Simulation summary

r²SCAN+rVV10 run on CsKHgCl4 (P2_1/m) finished: ΔE_hull = 37 meV/atom, energy of cohesion = 2.79 eV/atom, calculated density = 3.74 g/cc, ΔEf with SOC = -1.690 eV/atom
r²SCAN with HSE06 band edges run on Ga deposited on BP (001) (remark: this method failed a lab check: a barrier's change between two contacts on one III–V crystal; this method failed a lab check: a barrier's change between two nitrides or other such compounds on Si or Ge) finished: Ec − EF at the interface = 0.77 eV, EF − Ev at the interface = 1.18 eV
r²SCAN run on double perovskite Sr2LuRuO6, at 300 K finished: median mean free path (MFP) of heat-conducting phonons = 23 nm, median vg of heat-carrying phonons = 2.8 km s⁻¹, median phonon lifetime (heat-carrying modes) = 8.5 ps
HSE run on Cd5Te4S(11-20) (R3m), top layer Cd5Te4S, then Cd5Te4S, from the bulk band edges finished: surface EA = 4.53 eV
r²SCAN+rVV10 with HSE06 band edges run on NaF (100)/Sc2O3 (100) heterointerface finished: valence band step from Sc2O3 to NaF = -2.64 eV, conduction band step from Sc2O3 to NaF = 0.515 eV
r²SCAN+rVV10 run on RbZnScSe3 (Cmcm) finished: ΔE_hull = 0.0 meV/atom, energy of cohesion = 4.01 eV/atom, calculated density = 4.61 g/cc
HSE run on a-Ta28.57O71.43, C_i center (remark: this method failed its lab check; a learned potential made the glass) finished: standard deviation over sites of the +4/+3 transition level above the valence band edge = 0.28 eV, standard deviation over sites of the +3/+2 transition level above the valence band edge = 0.39 eV, standard deviation over sites of the +2/+1 transition level above the valence band edge = 0.33 eV, standard deviation over sites of the -1/-2 transition level above the valence band edge = 0.30 eV, standard deviation over sites of the -2/-3 transition level above the valence band edge = 0.41 eV, standard deviation over sites of the -3/-4 transition level above the valence band edge = 0.55 eV
r²SCAN run on YAlTiO5 (C2/c) finished: ε∞ (r2SCAN) = 4.35
r²SCAN shifted to the HSE06 gap run on Ce3AgGeS7 (P6_3) finished: threshold energy for direct absorption of 1 per micrometer = 2.96 eV, computed offset of the absorption onset above the band gap = 0.21 eV, threshold energy for direct absorption of 10 per micrometer = 4.47 eV, direct-transition absorption coefficient α(589 nm) = 0.00 per μm, ideal solar conversion efficiency of a 0.5 micron thick PV cell without phonon-assisted absorption = 3.6 %
HSE run on CoF2 (cobaltous fluoride) (P4_2/mnm), (110) surface plane, top layer F, then Co2F2, from the bulk band edges finished: surface EA = 3.07 eV
SevenNet-l3i5 (machine-learned potential) run on FePt6Cd (P4/mmm) finished: K0 = 247 GPa
r²SCAN run on CsSr2PuO5 (Immm) finished: closest Pu–O contact distance = 2.12 Å, closest Sr–O contact distance = 2.44 Å, closest Cs–O contact distance = 3.23 Å
r²SCAN run on BaSr3Mg8 (P3m1) finished: formation energy per atom = -0.10 eV/atom
GGA-PBEsol run on Fe3PtPd2Ni2 (Amm2), +0.5% biaxial strain in the (010) plane finished: atomic volume = 12.7 Å³ per atom
r²SCAN+rVV10 run on Rb3PaV2Te6 (C2/m) finished: magnitude of the Pa spin magnetic moment with spin-orbit coupling = 0.38 Bohr magnetons, magnitude of the V spin magnetic moment with spin-orbit coupling = 2.58 Bohr magnetons, net spin magnetisation including spin-orbit coupling = 5.97 μB per formula unit
r²SCAN+rVV10 run on RbGdCdS3 (Cmcm) finished: average Bader volume of Rb = 28.2 Å3, average Bader volume of Gd = 16.7 Å3, average Bader volume of Cd = 18.6 Å3, average Bader volume of S = 32.9 Å3
r²SCAN+U run on AgBiCoF6 (P-31c) finished: magnitude of the Co spin magnetic moment with spin-orbit coupling = 2.64 Bohr magnetons
r²SCAN run on NdAg2Ge2 (I4/mmm) finished: one-dimensional rms displacement of Nd atoms at 0 K = 0.037 Å, one-dimensional rms displacement of Ag atoms at 0 K = 0.043 Å, one-dimensional rms displacement of Ge atoms at 0 K = 0.042 Å
r²SCAN run on Zr3Ru4Sb (R-3m) finished: D(EF) with spin-orbit interaction = 0.58 per eV per atom
MS0 run on stannite copper cadmium tin sulphide, +1% uniaxial strain along [100] finished: computed minimum direct band gap = 0.186 eV; vs experimental value: unstrained Cu2CdSnS4 (I-42m): band gap = 1.38 eV
HSE06+SOC run on CaAl2Ge2 (P-3m1), electrons finished: (S²σ/τ)_max at T = 600 K subject to abs(S) ≥ 100 μV/K = 37 ×10¹⁰ W/(m K² s), (S²σ/τ)_max at T = 900 K subject to abs(S) ≥ 100 μV/K = 70 ×10¹⁰ W/(m K² s)
r²SCAN run on Ca2AlF7 (Pnma) finished: splitting of the top two valence bands = 0.00 eV
r²SCAN+rVV10 run on C36H44 (P-1) finished: second-order elastic constant C11 = 34.8 GPa, second-order elastic constant C12 = 13.9 GPa, second-order elastic constant C13 = 7.2 GPa, second-order elastic constant C22 = 18.6 GPa, second-order elastic constant C23 = 7.6 GPa, second-order elastic constant C33 = 24.4 GPa
BEEF-vdW run on Y6Zn4GaSn (C2/m) finished: average DOS within approximately ±0.4 eV of the Fermi level = 0.723 states/eV per atom
HSE run on cubic perovskite strontium metasilicate finished: calculated density = 5.595 g/cc, mean nearest-neighbour (NN) spacing = 1.976 Å, lattice parameter a = 3.649 Å, avg. NN distance at the Si site (3 neighbors) = 1.824 Å; vs experimental value: SrSiO3 (hexagonal SrSiO3): density = 3.65 g/cm³ (single crystal)
r²SCAN run on Ga3PAsBi (Imm2), on the lattice of Ga3PAsSb (remark: doubtful: the gap is so narrow that the bands may be crossed or inverted) finished: computed band gap = 0.13 eV
r²SCAN run on Ca3ZnSc3S8 (R-3m) finished: calcium 3d density of states at the Fermi energy per eV per calcium atom = 0.24, zinc 3d density of states at the Fermi energy per eV per zinc atom = 0.001, scandium 3d density of states at the Fermi energy per eV per scandium atom = 0.79, sulfur 3p density of states at the Fermi energy per eV per sulfur atom = 0.024
HSE06+SOC run on interface of Si0.71875Ge0.28125 with Si0.25Ge0.75 grown on Ge(001) finished: conduction band step from Si0.71875Ge0.28125 to Si0.25Ge0.75 = 0.466 eV, valence band step from Si0.25Ge0.75 to Si0.71875Ge0.28125 = -0.234 eV, computed band gap Eg of Si0.71875Ge0.28125 = 0.556 eV, computed band gap Eg of Si0.25Ge0.75 = 0.788 eV
r²SCAN run on ThOs2B2 (Fddd) finished: second-order elastic constant C11 = 300 GPa, second-order elastic constant C12 = 169 GPa, second-order elastic constant C13 = 208 GPa, second-order elastic constant C22 = 399 GPa, second-order elastic constant C23 = 136 GPa, second-order elastic constant C33 = 291 GPa
r²SCAN+rVV10 and r²SCAN run on BaY2Se4 (Pnma) finished: frequency of the strongest Raman-active phonon = 178 cm⁻¹, integrated intensity of the strongest Raman line as a percentage of the total = 17, Raman efficiency of the strongest peak = 150 ×10⁻⁹ per cm per sr, Raman efficiency (total) = 900 ×10⁻⁹ per cm per sr, ⟨ε∞⟩ = 6.17
derived from HSE06 and from an estimate of the branch point (r²SCAN+rVV10) run on InAl2N3 (Cmc2_1) finished: shifted CNL position E_CNL − EC = -0.795 eV
r²SCAN run on BaCrSeO6 (C2) finished: splitting between the top valence band and the next same-spin band = 0.28 eV